Simulation summary

ZrBaSi3O9 in P-6c2, #188
functional: r2SCAN
remark: signs depend on the cell's orientation
piezoelectric strain coefficient (d22): 1.6 pC/N

C18H14ClNO4 in P-1, #2
functional: HSE06
calculated band gap: 4.21 eV

Sn2Ag3Ba in C2/m, #12
functional: r2SCAN
mean interband ε2 from 800 to 2500 nm: 24

Ga2ZnSiAs4 in I-42m, #121, hydrogen interstitial (H_i)
functional: the study of a defect in DD-RSH-CAM (with r2SCAN's lattice and size correction)
defect's acceptor level by DD-RSH-CAM, above the valence-band top: 0.96 eV
defect's deepest level by DD-RSH-CAM, from the nearer band edge: 0.86 eV
interstitial hydrogen's donor level below the conduction-band bottom, by DD-RSH-CAM: 0.86 eV
formation energy of interstitial H⁺ at the valence-band top, from H2 gas, by DD-RSH-CAM: 1.08 eV

Tl2MgSiSe4 in I-42m, #121, (100) surface plane, film 4.0 angstroms in thickness
functional: PET-MAD-S 1.6 (machine-learned potential)
surface energy: 0.25 J/m²

Y2CH2 in P-3m1
functional: r2SCAN + SOC
remark: The undoped crystal's own electrons and holes change the coefficient by 10 μV/K or more up to 10²⁰ per cm³ at 300 K, up to 10²⁰ at 600 K and up to 10²⁰ at 900 K, and the second set's often at heavier doping and lower temperature too. Those values, of which some even have their sign reversed, hang on the overlap, and on giving electrons and holes the same relaxation time. r2SCAN can close a real gap. HSE06 gives these bands no gap
undoped conductivity over relaxation time (a, 300 K): 25 ×10¹⁸ per Ω m s
undoped conductivity over relaxation time (a, 600 K): 26 ×10¹⁸ per Ω m s
undoped conductivity over relaxation time (a, 900 K): 28 ×10¹⁸ per Ω m s
undoped conductivity over relaxation time (c, 300 K): 36 ×10¹⁸ per Ω m s
undoped conductivity over relaxation time (c, 600 K): 38 ×10¹⁸ per Ω m s
undoped conductivity over relaxation time (c, 900 K): 42 ×10¹⁸ per Ω m s

Rh6Sn5B2 in P-62m
functional: HSE06 + SOC
undoped Seebeck coefficient (300 K): 5 μV/K
undoped Seebeck coefficient (600 K): 6 μV/K
undoped Seebeck coefficient (900 K): 4 μV/K

BiSnAu in Fddd, #70
functional: PBEsol
calculated band gap: 0.00 eV

AuAgYLa in Amm2, #38
functional: r2SCAN
unscreened plasma energy of free electrons: 3.39 eV
least unscreened plasma energy over polarisations: 3.22 eV
lowest plasmon: 10.88 eV
plasmonic quality −ε1/ε2 at 633 nm: 0.75
sunlight absorbed by an opaque piece: 38 %
daylight through a 10 nm film: 42 %

Al4PtRhSr2 in Amm2, #38
functional: r2SCAN
plasma frequency: 4.01 eV
rms Fermi velocity: 5.57 ×10⁵ m/s
resistivity times mean free path: 18.1 ×10⁻¹⁶ Ω m²
lowest plasma frequency: 3.01 eV
highest plasma frequency: 4.73 eV
resistivity times mean free path along best axis: 13.6 ×10⁻¹⁶ Ω m²

Fe5Nb3B2 in P4/mbm, #127
functional: r2SCAN
plasma frequency: 2.43 eV
rms Fermi velocity: 2.82 ×10⁵ m/s
resistivity times mean free path: 26.1 ×10⁻¹⁶ Ω m²
lowest plasma frequency: 1.39 eV
highest plasma frequency: 3.71 eV
resistivity times mean free path along best axis: 12.2 ×10⁻¹⁶ Ω m²

Sn3Ag4Se8 in R-3m, #166
functional: HSE06
calculated band gap: 0.00 eV

stishovite (SiO2) in P42/mnm, (101) surface, 9.0 Å film
functional: r2SCAN
calculated band gap: 4.98 eV
lab value: bulk SiO2 (P42/mnm): optical gap 8.75 eV (single crystal, 290 K, optical absorption threshold)

MnZnBaF6 in P312, #149, (10-11) surface plane, terminated by F over F and Zn and, on the other side, terminated by F over F and Mn
functional: r2SCAN+U
mean surface energy: 0.44 J/m²
filled surface states above valence top: 0.33 eV
mean tensile surface stress averaged over directions: 0.6 N/m

orthopyroxene MgGeO3, substitutional lithium on the magnesium site (Li_Mg), Wyckoff position 8c at (0.16, 0.12, 0.51)
functional: r2SCAN with HSE06 band edges
remark: further charges may be stable
zero phonon line (electron capture at charge 0): 3.20 eV
relaxation energy (electron capture at charge 0): 1.32 eV
mean phonon energy (electron capture at charge 0): 65 meV
lower bound on the Huang Rhys factor (electron capture at charge 0): 20.2
classical barrier to nonradiative capture (electron capture at charge 0): 0.67 eV
emission peak if radiative (electron capture at charge 0): 1.88 eV

TiLaSbO6 in P312, #149, temperature: 300
functional: Boltzmann equation in PET-MAD, on a structure that the potential relaxed and DFT didn't
mean lattice thermal conductivity at 300 K by the Boltzmann equation in a learned potential: 5.93 W/(m K)
lattice thermal conductivity in its best direction at 300 K by the Boltzmann equation in a learned potential: 6.36 W/(m K)
lattice thermal conductivity in its worst direction at 300 K by the Boltzmann equation in a learned potential: 5.05 W/(m K)
ratio of the best direction's lattice thermal conductivity to the worst's at 300 K by the Boltzmann equation in a learned potential: 1.26
mean lattice thermal conductivity with one isotope of each element at 300 K by the Boltzmann equation in a learned potential: 5.94 W/(m K)
mean width of the phonons, as a share of their frequency, at 300 K by the Boltzmann equation in a learned potential: 1.92 %

Ba2Cu3O4Br2 in I4/mmm
functional: r2SCAN+U
volume: 20.6 Å³ per atom
lab value: volume 20.31 Å³/atom (diffraction)

Al2NiSr in R-3m, #166
functional: r2SCAN
lattice constant a: 4.193 Å
lattice constant c: 17.29 Å

CdSiBi2 in I-42d, +2% uniaxial strain along [100]
functional: PBEsol
volume: 33.2 Å³ per atom

Ba4N2ClF in R-3m, #166
functional: r2SCAN+rVV10
nearest neighbours (Ba–N): 2.76 Å
nearest neighbours (Ba–F): 2.91 Å
nearest neighbours (Ba–Cl): 3.30 Å

Cd2ZnS3 in Imm2, (010) surface, ending in CdS over ZnS, from the bulk band edges
functional: HSE06
surface electron affinity: 4.23 eV

Sn6In5 in C2/m, #12
functional: r2SCAN
calculated band gap with spin-orbit coupling: 0.00 eV

C12H10AgN5O3 in P-1, #2
functional: r2SCAN+rVV10
formation energy: -0.02 eV per atom

Rh2LaB2 in Fddd, #70
functional: r2SCAN
nearest neighbours (Rh–B): 2.09 Å
nearest neighbours (La–B): 3.02 Å

Ca5Mg2Zn2Ga in P4/mbm
functional: r2SCAN
nearest neighbours (Ca–Zn): 2.98 Å
nearest neighbours (Mg–Zn): 3.00 Å
nearest neighbours (Ca–Ga): 3.12 Å

ordered Sc2Se0.5S2.5 in Pm, #6
functional: r2SCAN
remark: doubtful
electron effective mass: 0.90 electron masses

Sn2Mg3Ca in C2/m, #12
functional: r2SCAN
states at the Fermi level per eV per atom of its element (Ca 3d): 0.23
states at the Fermi level per eV per atom of its element (Sn 5s): 0.040
states at the Fermi level per eV per atom of its element (Sn 5p): 0.36

PaON in F-43m, #216
functional: r2SCAN
electron effective mass: 1.50 electron masses

GaIn2P2Sb in I-4m2, #119, at 0.5 GPa
functional: GW (G0W0 from HSE06)
calculated smallest direct gap: 0.986 eV

TaFe2Pt in I-4m2
functional: r2SCAN
mean interband ε2 from 800 to 2500 nm: 26

CoTi2 in I4/mcm, #140
functional: HSE06
volume: 14.6 Å³ per atom
lab value: CoTi2 (Fd-3m): volume 12.70 Å³/atom (diffraction)

CaLi2Na2P2 in R-3m, #166
functional: PBEsol
volume: 19.2 Å³ per atom